Sr2Co(SeO3)2Cl2 (P2_1/c) was studied in r²SCAN+U, where its compression modulus equals 59 GPa.
TlFe2Br8 (C2/m) was studied in r²SCAN+U+rVV10, where its energy above the convex hull equals 71 meV atom⁻¹, its crystallographic density Dx equals 4.44 g/cc and its formation energy per atom including spin-orbit coupling equals -0.594 eV atom⁻¹.
Within r²SCAN + spin-orbit coupling, Ag5MgSbO6 (P-31c) is found to have a valence-band spin splitting Δv of 0.00 meV, an α (VB spin splitting) of 0.00 eV Å, a SOC-induced conduction-band spin splitting of 0.00 meV and a spin-splitting coefficient α for conduction electrons of 0.00 eV Å.
Within r2SCAN, Sr5Sn4 (C2/m) is found to have a compression modulus of 33 GPa.
amorphous Si0.92Zr0.08O1.53N0.313 was studied in r²SCAN+rVV10 (remark: a learned potential made the glass), where its electronic dielectric constant equals 2.71 and its ε_static equals 5.71.
Within r2SCAN, ordered inverse spinel Zn2TiO4 (remark: signs depend on the cell's orientation) is found to have an ionic Pockels tensor component r41^ion of 0.29 pm/V.
Ni2RhTe4 (Imma) was studied in r2SCAN, where its average volume per atom equals 22.3 Å^3/atom.
GdPd2Ge (Pnma) was studied in r2SCAN, where its compression modulus equals 123 GPa.
Within r2SCAN, Sr2Sc2Sn2O (I4/mmm) is found to have an oxygen 2p occupation number per atom of 5.1 and a centre of gravity of the occupied O 2p states with respect to the Fermi energy of -5.51 eV.
Within HSE06, Cd2Zn2SF6 (Fd-3m) is found to have a calculated energy gap of 4.96 eV.
Within revTPSS, Hf3ZrIn2 (P-3m1) is found to have a density of states N(E) averaged over approximately EF ± 0.4 eV of 0.985 states/eV per atom.
Within r2SCAN, Ti2Sn (P6_3/mmc) (300 K) is found to have a median MFP of heat-carrying phonons of 30 nm, a median group velocity vg of the heat carriers of 3.0 km s⁻¹ and a κ-weighted median phonon relaxation time of 9.6 ps.
Gd2O2BrCl (P4mm) was studied in r²SCAN+rVV10, where its electric field gradient Vzz at O equals 0.49 ×10²¹ V/m², its asymmetry parameter η of the O EFG tensor equals 0.98, its abs(CQ) for O equals 0.303 MHz, its maximum oxygen nuclear quadrupole resonance (NQR) frequency equals 0.080 MHz, its electric field gradient Vzz at Br equals -1.31 ×10²¹ V/m² and its asymmetry parameter η of the Br EFG tensor equals 0.00.
The (110) surface of MgGe2O5 (P-1) (ending in O over O, O and O) was studied in r2SCAN, where its surface energy equals 0.96 J/m2.
Co at the Ru position (Co_Ru) in BaRuO4F (C2/m) (1 out of 4) was studied in PBEsol (remark: doubtful: the moment doesn't fit the electron count, so bands are partly filled on this k-mesh), where its net magnetic moment of the simulation cell (spin only) equals 2.432 Bohr magnetons and its highest spin magnetic moment among all atomic sites equals 0.589 Bohr magnetons.
In experiments on SrCN2 (R-3m), the volume is 17.12 Å³/atom (293 K, diffraction). Within B3LYP, β-SrCN2 (R-3m) is found to have an average volume per atom of 17.6 Å^3/atom.
Tm5Bi3 (Pnma) was studied in r²SCAN+rVV10, where its electron count per formula unit in the interstitial region equals 0.13.
the β-Al0.5Ga1.5O3/β-Al1.5Ga0.5O3 heterojunction (substrate: β-Al0.5Ga1.5O3(001)) was studied in a dielectric-dependent hybrid + spin-orbit coupling, where its conduction-band edge of the second layer above that of the first layer equals 0.936 eV, its calculated bandgap of the first layer equals 5.547 eV and its calculated bandgap of the second layer equals 6.753 eV.
Ca2Ag3AuGa4 (P-4m2) was studied in r2SCAN, where its unscreened plasma energy of the conduction electrons equals 5.84 eV, its minimum unscreened ħω_p over polarizations equals 4.24 eV, its lowest-energy plasmon equals 11.28 eV, its localized surface plasmon resonance quality factor −ε1/ε2 at 633 nm equals 1.3, its solar absorptance of an opaque sample equals 24 % and its luminous transmittance of a 10 nm thick film equals 36 %.
Ba2GeTe2S2 (P2_1/m) was studied in r²SCAN+rVV10, where its compression modulus equals 32 GPa.
Within PBEsol, NbCrSi3C5 (P3m1) is found to have an average volume per atom of 11.1 Å^3/atom.
amorphous 51.5In2O3–39.4SnO2–9.1WO3 (mol%) was studied in r²SCAN+rVV10 (remark: a learned potential made the glass), where its mass density ρm equals 6.85 g/cc.
Within r²SCAN + spin-orbit coupling, Sc2NbMn5B2 (P4/mbm) is found to have a spin magnetization of 0.88 T.
Within r2SCAN, YSc2PdO (P4/mmm) is found to have an unscreened plasma frequency of 3.12 eV, an rms Fermi velocity ⟨v_F²⟩^(1/2) of 2.63 ×10⁵ m/s, a figure of merit ρ0λ of 15.0 ×10⁻¹⁶ Ω m², a smallest intraband plasma frequency of 3.01 eV, an ωp,max of 3.17 eV and a ρ0λ along the best axis of 14.4 ×10⁻¹⁶ Ω m².
Within r2SCAN, the (001) surface of Ba4TeI4 (C2/m) (10.3 Å film) is found to have a ⟨dNN⟩ of 3.407 Å, a slab thickness d between the centres of the outermost atoms of 8.428 Å and a separation of the closest pair of atoms of 3.308 Å.
Within r²SCAN+rVV10, C7H7ClCuN (P2_1/c) is found to have a mean atoms-in-molecules (AIM) charge on N of -1.33 e, a mean atoms-in-molecules (AIM) charge on H of 0.08 e, a mean atoms-in-molecules (AIM) charge on Cu of 0.76 e, a mean atoms-in-molecules (AIM) charge on C of 0.10 e and a mean atoms-in-molecules (AIM) charge on Cl of -0.67 e.
Within r²SCAN+rVV10, the (0001) facet of Ni2WMoSe4Cl4 (P-6m2) is found to have a surface energy of 0.16 J/m2.
Ag8Te (I4/mmm) was studied in r2SCAN, where its second-order elastic constant C11 equals 113 GPa, its second-order elastic constant C12 equals 71.5 GPa, its second-order elastic constant C13 equals 78.8 GPa, its second-order elastic constant C33 equals 114 GPa, its second-order elastic constant C44 equals 31.8 GPa and its second-order elastic constant C66 equals 15.4 GPa.
Within r2SCAN, RbTlMoO4 (P2_1/m) is found to have an energy above the convex hull of 14 meV atom⁻¹, an E_coh of 4.79 eV atom⁻¹, a crystallographic density Dx of 5.26 g/cc and a formation energy per atom including spin-orbit coupling of -1.937 eV atom⁻¹.
Within r²SCAN+rVV10 shifted to the HSE06 gap, RbTlRhCl6 (P312) is found to have a photon energy at which the direct absorption coefficient reaches 10 μm⁻¹ of 0.92 eV and a η_max of an ideal 0.5 μm thick solar cell (direct transitions only) of 9.6 %.
Within r²SCAN + spin-orbit coupling, p-type transport in Ca2RuH6 (Fm-3m) (remark: The holes are so heavy that they may hop rather than move in bands, which the calculation assumes) is found to have a Seebeck coefficient at 600 K and a carrier concentration of 1e+18 cm⁻³ of 902 uV/K, a Seebeck coefficient at 600 K and a carrier concentration of 1e+19 cm⁻³ of 704 uV/K, a Seebeck coefficient at 600 K and a carrier concentration of 1e+20 cm⁻³ of 505 uV/K and a Seebeck coefficient at 600 K and a carrier concentration of 1e+21 cm⁻³ of 307 uV/K.
Experimentally, Ar (solid, Fm-3m) at ambient pressure has a refractive index of 1.29 (20 K). Ar (Pm-3n) (P = 6 GPa) was studied in HSE06+BSE, where its index of refraction at 589 nm (excitons included) equals 1.575.